DFT (PBEsol) run on Ga3Sn5 (space group Pmmm) (remark: doubtful: it relaxed to a cell whose proportions differ from the given one's by over 8%) finished: formation energy = 0.02 eV per atom
r2SCAN meta-GGA run on tetragonal intermetallic MgPt6In (space group P4/mmm, no. 123) finished: calculated band gap with spin-orbit coupling = 0.00 eV
r2SCAN shifted to the HSE06 gap + spin-orbit coupling run on orthorhombic K4AtBr3 (space group Cmmm, no. 65) finished: refractive index at 589 nm (along a) = 1.72, refractive index at 589 nm (along b) = 1.71, refractive index at 589 nm (along c) = 1.72
r2SCAN meta-GGA run on orthorhombic sodium barium protactinium oxide NaBaPaO4 (space group Imma, no. 74) finished: field gradient Vzz (Na) = 1.06 ×10²¹ V/m², field gradient's asymmetry (Na) = 0.98, quadrupole coupling size (Na) = 2.66 MHz, highest NQR line (Na) = 1.53 MHz, field gradient Vzz (Ba) = -4.97 ×10²¹ V/m², field gradient's asymmetry (Ba) = 0.23
r2SCAN meta-GGA run on a-Si0.81Y0.19O1.07N0.55 (remark: a learned potential made the glass) finished: formation energy = -2.356 eV/atom
r2SCAN meta-GGA run on Na2CeCu2S4 (space group C2/m) finished: formation energy = -1.29 eV per atom
r2SCAN+rVV10 run on triclinic C2H16N2Na4O16P4Zn (space group P-1, no. 2) finished: electrons per atom (filled shells, Zn 3d) = 10, band centre from the valence band top (filled shells, Zn 3d) = -3.62 eV, electrons per atom (filled shells, C 2p) = 3.2, band centre from the valence band top (filled shells, C 2p) = -4.46 eV, electrons per atom (filled shells, P 3p) = 1.2, band centre from the valence band top (filled shells, P 3p) = -4.58 eV
r2SCAN meta-GGA run on rhombohedral intermetallic Y4Ag2ZnAl (space group R-3m, no. 166) finished: nearest neighbours (Y–Zn) = 3.07 Å, nearest neighbours (Y–Ag) = 3.10 Å, nearest neighbours (Y–Al) = 3.15 Å
PET-MAD-S 1.6 (machine-learned potential) run on tetragonal intermetallic WMo8 (space group I4/mmm, no. 139), +3.6% (100) biaxial strain finished: lowest optical phonon at the zone centre (negative if imaginary) = 94.02 cm⁻¹
r2SCAN+rVV10 with HSE06 band edges run on monoclinic Cd2Sn2AsP3 (space group C2, no. 5) finished: p type limit above valence band = 0.09 eV, n type limit below conduction band = -0.38 eV
HSE06 hybrid DFT run on orthorhombic Rb5As2Br2 (space group Cmce, no. 64) finished: calculated least direct gap = 0.70 eV
r2SCAN meta-GGA run on monoclinic CaSeO3(100) surface (space group P21/c, no. 14), O termination above Se finished: outer atoms move out from slab middle (O) = -0.12 Å
MACE-MPA-0 (machine-learned potential) run on tetragonal strontium iridium copper carbide Sr2IrCuC (space group P4/mmm, no. 123) finished: elastic constant C44 = 11.12 GPa, Poisson's ratio (Hill average) = 0.298, longitudinal speed of sound in a polycrystal = 3.877 km/s, transverse speed of sound in a polycrystal = 2.080 km/s, elastic Debye temperature = 241.2 K
DFT (PBEsol) run on rhombohedral Pt3SO3 (space group R-3c, no. 167) (remark: doubtful) finished: density of states within about 0.4 eV of the Fermi level = 0.860 states/eV per atom
HSE06 hybrid DFT run on La2TiTe (space group R-3m) (remark: not the ground state) finished: density of states within about 0.2 eV of the Fermi level = 0.373 states/eV per atom, spin polarisation near the Fermi level = -57.58 %, largest spin moment on one atom = 2.253 μB
r2SCAN and r2SCAN+rVV10 run on orthorhombic SiSe (space group Cmc21, no. 36) finished: largest Pockels coefficient = 96.4 pm/V, largest n3r = 2494 pm/V, largest n3r over the permittivity along the field = 169 pm/V
r2SCAN+rVV10 run on RbPCl6 (space group C2/c) finished: nearest neighbours (P–Cl) = 2.15 Å, nearest neighbours (Rb–Cl) = 3.41 Å
HSE06+D3 run on orthorhombic InSeCl (space group Pmmn, no. 59) finished: density = 4.797 g/cm³, mean distance to the nearest neighbour = 2.611 Å, lattice constant a = 3.789 Å, lattice constant b = 5.579 Å, lattice constant c = 7.509 Å, mean distance from the In site to its 6 nearest neighbours = 2.684 Å; vs expt.: InSeCl (CdCl2 type, R-3m): density = 4.52 g/cm³ (experimental density, not X-ray)
r2SCAN meta-GGA run on tetragonal intermetallic NaMg4Pd5 (space group P4/mmm, no. 123) finished: nearest neighbours (Mg–Pd) = 2.66 Å, nearest neighbours (Na–Pd) = 3.02 Å
r2SCAN meta-GGA run on a-Si0.5Y0.4La0.1O0.88N0.58 (remark: a learned potential made the glass) finished: static dielectric constant = 13.8
r2SCAN meta-GGA run on Hf5Si3 (space group P63/mcm) (remark: metallic, and in good metals electrons carry most of the heat) finished: electronic thermal conductivity by Wiedemann Franz at 300 K = 20 W/(m K), bulk over shear modulus = 1.55, longitudinal sound speed = 4.98 km/s, transverse sound speed = 2.93 km/s, mean sound speed = 3.25 km/s, Debye temperature = 367 K, minimum lattice thermal conductivity = 0.87 W/(m K)
r2SCAN meta-GGA run on cubic Laves phase HoPt2 finished: bulk modulus = 184 GPa
r2SCAN meta-GGA run on VCr2 (space group I4/mmm) finished: unscreened plasma energy of free electrons = 5.18 eV, least unscreened plasma energy over polarisations = 4.43 eV, lowest plasmon = 10.22 eV, sunlight absorbed by an opaque piece = 44 %, daylight through a 10 nm film = 13 %, width of hyperbolic range = 0.00 eV
r2SCAN meta-GGA run on C15 LaRu2 finished: states at the Fermi level per eV per atom of its element (La 5d) = 0.30, states at the Fermi level per eV per atom of its element (La 4f) = 0.084, states at the Fermi level per eV per atom of its element (Ru 4d) = 1.33
r2SCAN meta-GGA run on magnesium oxide MgO finished: Fröhlich coupling α of the electrons = 1.74, binding of the electrons' large polaron = 158.8 meV, mass of the electrons' large polaron = 0.515 mₑ, Fröhlich coupling α of the holes = 3.89, binding of the holes' large polaron = 366.8 meV, mass of the holes' large polaron = 5.919 mₑ
r2SCAN+rVV10 run on monoclinic C5H7ClN2O3S (space group P21/c, no. 14) finished: nearest neighbours (H–N) = 1.02 Å, nearest neighbours (C–H) = 1.08 Å, nearest neighbours (C–N) = 1.33 Å, nearest neighbours (C–C) = 1.39 Å, nearest neighbours (O–S) = 1.45 Å, nearest neighbours (C–Cl) = 1.72 Å
HISS run on orthorhombic Zr3SiSe (space group Cmcm, no. 63), +1.6% (001) biaxial strain finished: density of states within about 0.2 eV of the Fermi level = 0.272 states/eV per atom, energy relative to the unstrained cell = 5.918 meV/atom, mean in-plane stress, positive in tension = 2.743 GPa
r2SCAN meta-GGA run on cubic sodium bismuth oxide Na3BiO3 (space group I-43m, no. 217) finished: strongest infrared line = 539 cm-1, strongest infrared line's intensity = 1204 km/mol, total infrared intensity = 2461 km/mol, highest polar longitudinal frequency = 625 cm-1
r2SCAN meta-GGA run on In2AlP3 (space group I-4m2) finished: bulk over shear modulus = 1.93, longitudinal sound speed = 5.61 km/s, transverse sound speed = 3.10 km/s, mean sound speed = 3.46 km/s, Debye temperature = 357 K, minimum lattice thermal conductivity = 0.79 W/(m K)
r2SCAN meta-GGA run on tetragonal intermetallic Mg6Pd2Au (space group P42/mnm, no. 136) finished: permittivity at 633 nm (ε1) = -17, permittivity at 633 nm (ε2) = 12
r2SCAN+rVV10 shifted to the HSE06 gap run on monoclinic Ba2AlGeP (space group P21/m, no. 11) finished: refractive index at long wavelengths = 3.60, electronic permittivity = 12.9, refractive index at 589 nm = 3.40, birefringence at long wavelengths = 0.842, birefringence at 589 nm = 0.417, onset of direct absorption at 1 per μm = 0.89 eV
r2SCAN meta-GGA run on calcite-type AlBO3 (space group R-3c) finished: bulk modulus = 227 GPa; vs expt.: bulk modulus = 207.2 GPa (synchrotron powder XRD in a diamond anvil cell at room temperature)